With DFT-r2SCAN, we obtain for B10Cs2K2O17 (C2/c, No. 15) a field gradient Vzz (Cs) of -6.85 ×10²¹ V/m², a field gradient's asymmetry (Cs) of 0.42, a quadrupole coupling size (Cs) of 0.568 MHz, a highest NQR line (Cs) of 0.120 MHz, a field gradient Vzz (K) of 3.02 ×10²¹ V/m² and a field gradient's asymmetry (K) of 0.98.
With HSE06 + spin-orbit coupling, we obtain for conduction electrons in Ag2S2SnTe2Zn (Fmm2, No. 42) a Seebeck coefficient at 900 K (doping 1e+18 per cm³) of -59 μV/K, a Seebeck coefficient at 900 K (doping 1e+19 per cm³) of -132 μV/K and a Seebeck coefficient at 900 K (doping 1e+20 per cm³) of -136 μV/K.
Calculations on InGeSb (Cm) with DFT-HSE06 yield a formation energy of 0.14 eV/atom.
With DFT-r2SCAN, we obtain for La3CuAu2In3 (P-62m) a colour CIELAB (L*) of 81, a colour CIELAB (a*) of -3, a colour CIELAB (b*) of 10 and a colour CIELAB (C*) of 10.
Calculations on Rb2Hg2Te2S (C2/m) with r²SCAN + spin-orbit coupling yield a valence split off energy of 0.45 eV, a valence spin splitting of 0.00 meV, a valence spin splitting coefficient α of 0.00 eV Å, a conduction spin splitting of 0.00 meV and a conduction spin splitting coefficient α of 0.00 eV Å.
With HSE06 + spin-orbit coupling, we obtain for holes in Ba3SbBO3 (P63/mmc) a Seebeck coefficient at 300 K (doping 1e+18 per cm³) of 644 μV/K, a Seebeck coefficient at 300 K (doping 1e+19 per cm³) of 446 μV/K, a Seebeck coefficient at 300 K (doping 1e+20 per cm³) of 247 μV/K and a Seebeck coefficient at 300 K (doping 1e+21 per cm³) of 54 μV/K.
Calculations on intermetallic Sc6RuPd (I4/mmm, No. 139) with DFT-r2SCAN yield a permittivity at 633 nm (ε1) of 0.37 and a permittivity at 633 nm (ε2) of 12.
With r²SCAN+rVV10, we obtain for Sr6Bi2AsP (P21/c) a gap slope with pressure of 66.2 meV/GPa, a calculated gap slope with log volume of -2.21 eV, a calculated least direct gap slope with log volume of -2.21 eV and a hydrostatic bulk modulus of 33.4 GPa.
Calculations on the sodium europium copper fluoride NaEuCu2F8 (I422, No. 97) with r²SCAN+U yield a net magnetic moment of 0.67 μB/atom.
With DFT-r2SCAN, we obtain for the yttrium magnesium rhodium oxide Y2MgRhO6 (R3, No. 146) an electrons per atom (filled shells, Y 4d) of 1.2, a band centre from the valence band top (filled shells, Y 4d) of -3.74 eV, an electrons per atom (filled shells, Rh 4d) of 6.9, a band centre from the valence band top (filled shells, Rh 4d) of -3.40 eV, an electrons per atom (filled shells, O 2p) of 5.0 and a band centre from the valence band top (filled shells, O 2p) of -3.25 eV.
With DFT-HSE06, we obtain for CoO9P3 (Pccn, No. 56) a sizes of the largest moments within atomic spheres (Co) of 3.16 μB.
Calculations on intermetallic YPd6Au2 (P4_2/mnm, No. 136) with DFT-r2SCAN yield a states at the Fermi level of 0.39 per eV per atom.
With r²SCAN+U, we obtain for the magnesium chromium oxide Mg2Cr3O8 (P-1, No. 2) an electron density of states mass of 4.0 m_e, an effective density of conduction states at 300 K of 2e+20 per cm³, a distance to the next conduction band of its spin of 0.05 eV, a distance to the conduction bottom of the other spin of 1.60 eV, a hole mass of 3.1 m_e and a hole density of states mass of 2.7 m_e.
With DFT-r2SCAN, we obtain for MgNi4Sn5 (C2/m) a mean Bader basin volume (Mg) of 6.0 Å³, a mean Bader basin volume (Ni) of 15.5 Å³ and a mean Bader basin volume (Sn) of 22.0 Å³.
Calculations on intermetallic FeRh2Al (P4/mmm, No. 123) (120° spin-spiral state) with DFT-PBEsol yield a net magnetic moment of 0.00 μB/atom.
With DFT-r2SCAN, we obtain for the cadmium indium protactinium oxide Cd2InPaO6 (R3, No. 146) an electrons per atom (filled shells, Cd 4d) of 9.9, a band centre from the valence band top (filled shells, Cd 4d) of -6.54 eV, an electrons per atom (filled shells, In 5s) of 0.6, a band centre from the valence band top (filled shells, In 5s) of -4.81 eV, an electrons per atom (filled shells, In 5p) of 0.7 and a band centre from the valence band top (filled shells, In 5p) of -3.15 eV.
With DFT-r2SCAN, we obtain for intermetallic LaGa2Al (Ama2, No. 40) a volume of 21.9 Å³/atom.
With r²SCAN+U, we obtain for the lithium scandium vanadium oxide Li3Sc2VO6 (P-1, No. 2) a distance to the next valence band of its spin of 0.00 eV.
Calculations on the francium scandium chromium oxide FrScCr2O8 (P-3, No. 147) with r²SCAN+U yield an electrons per atom (filled shells, Sc 3d) of 1.1, a band centre from the valence band top (filled shells, Sc 3d) of -2.79 eV, an electrons per atom (filled shells, Cr 3d) of 3.9, a band centre from the valence band top (filled shells, Cr 3d) of -3.56 eV, an electrons per atom (filled shells, O 2p) of 4.7 and a band centre from the valence band top (filled shells, O 2p) of -1.98 eV.
When C (diamond, Fd-3m) is measured, the longitudinal speed of sound is 18000 m/s (average value), the transverse speed of sound is 12.8 km/s and the Debye temperature is 1850 K. Calculations on rhombohedral C60 polymer (C) (R-3m) with r²SCAN+rVV10 yield a bulk over shear modulus of 1.38, a longitudinal sound speed of 7.39 km/s, a transverse sound speed of 4.49 km/s, a mean sound speed of 4.96 km/s, a Debye temperature of 688 K and a minimum lattice thermal conductivity of 2.0 W/(m K).
With r²SCAN+rVV10, we obtain for In2Te5 (I4/m) (at 300 K) a frequency below which heat is carried (50%) of 28 cm-1 and a frequency below which heat is carried (90%) of 65 cm-1.
With DFT-r2SCAN, we obtain for the titanium zinc oxide Ti3ZnO (Cmcm, No. 63) a states at the Fermi level of 0.62 per eV per atom.
With DFT-r2SCAN, we obtain for the sodium lithium aluminum telluride NaLiAl2Te4 (I-4, No. 82) a volume of 32.4 Å³/atom.
Experiment gives NbNi3 (Pmmn) a volume of 12.32 Å³/atom (diffraction). Calculations on NbNi3 (Pmmn) with r²SCAN+D4 yield a volume of 11.9 Å³/atom.